Calculated properties

zinc-blende CuI / PET-MAD, harmonic, on a structure that the potential relaxed and DFT didn't (remark: without LO-TO splitting) / highest phonon wavenumber at q = 0 (without LO–TO splitting) 135 1/cm; vs measured: highest zone-centre phonon 133.3 cm⁻¹ (zinc blende (gamma), single crystal, 10 K, first-order Raman scattering)
LaCoNiSi2 (lanthanum cobalt nickel silicide) (space group I-4m2, tetragonal) / r²SCAN / net magnetization 0.31 μB per atom